[r2SCAN] Mo3TiN4 (Pm-3m, #221): mean atomic volume = 10 Å³/atom
[PBEsol] Ag2ZnSnS4 (I-42m), -0.5% biaxial strain in the (110) plane: mean atomic volume = 22 Å³/atom
[PBEsol] NiAg2Ir (I4/mmm, #139): mean atomic volume = 14 Å³/atom
[PBEsol] Rh2Mn2Ba2As3P (C2, #5), under 3 GPa pressure: mean atomic volume = 19 Å³/atom
[PBEsol] layered perovskite Ti2Ca3O7, biaxially strained by +1.5% in the (001) plane: mean atomic volume = 12 Å³/atom
[r2SCAN+rVV10] AgUBr5 (C2/c): mean atomic volume = 32 Å³/atom
[PBEsol] Co2Sm3Ge3 (Cmcm, #63): mean atomic volume = 19 Å³/atom
[r2SCAN+D3(BJ)] CaS2C2O6F6 (R-3, #148), biaxially strained by -1.2% in the (0001) plane (remark: doubtful: the pseudopotential, basis or grid may have caused an error): mean atomic volume = 14 Å³/atom
[r2SCAN] AgReO4 (F-43m): mean atomic volume = 33 Å³/atom; vs experiment: AgReO4 (I41/a): volume 14.18 Å³/atom (297 K, diffraction)
[r2SCAN+U+rVV10] Cs2LiCrI6 (P-3m1): mean atomic volume = 38 Å³/atom
[r2SCAN+rVV10] Ba3SiO5 (I4/mcm, #140): mean atomic volume = 16 Å³/atom; vs experiment: volume 16.62 Å³/atom (diffraction)
[r2SCAN] Cu3Pt4Sb (I4/mmm, #139): mean atomic volume = 14 Å³/atom
[PBEsol] SrRaSTe (R3m, #160), uniaxially strained by +3% along [0001]: mean atomic volume = 36 Å³/atom
[r2SCAN] LiTiPdIn (F-43m): mean atomic volume = 16 Å³/atom
[r2SCAN] Rh2Sr4Se5F4 (Pc, #7), spin polarisation off: mean atomic volume = 21 Å³/atom
[r2SCAN] ZnPt3Fe2 (P4/mmm, #123): mean atomic volume = 14 Å³/atom
[r2SCAN+rVV10] Sc2Sr2Sb2S (I4/mmm, #139): mean atomic volume = 28 Å³/atom
[MACE-MPA-0 (machine-learned potential)] Mg2PN3 (Cmc2_1, #36), uniaxially strained by +1.5% along [001]: mean atomic volume = 11 Å³/atom; vs experiment: unstrained Mg2PN3 (Cmc21): volume 10.87 Å³/atom (diffraction)
[PBEsol] Mn5Nb4Zr (P4/mmm, #123): mean atomic volume = 14 Å³/atom
[r2SCAN] InAu4La5 (P4/mmm, #123): mean atomic volume = 28 Å³/atom
[PBEsol] Ga2CaSr2P4 (P1, #1), uniaxially strained by +1.5% along [100]: mean atomic volume = 24 Å³/atom
[r2SCAN] monoclinic ScOF: mean atomic volume = 12 Å³/atom; vs experiment: volume 11.46 Å³/atom (diffraction)
[r2SCAN] AmLi5O6 (C2/m, #12): mean atomic volume = 9 Å³/atom
[SCAN+rVV10] SnSe2 (R-3m, #166): mean atomic volume = 27 Å³/atom; vs experiment: SnSe2 (P-3m1): volume 25.74 Å³/atom (diffraction)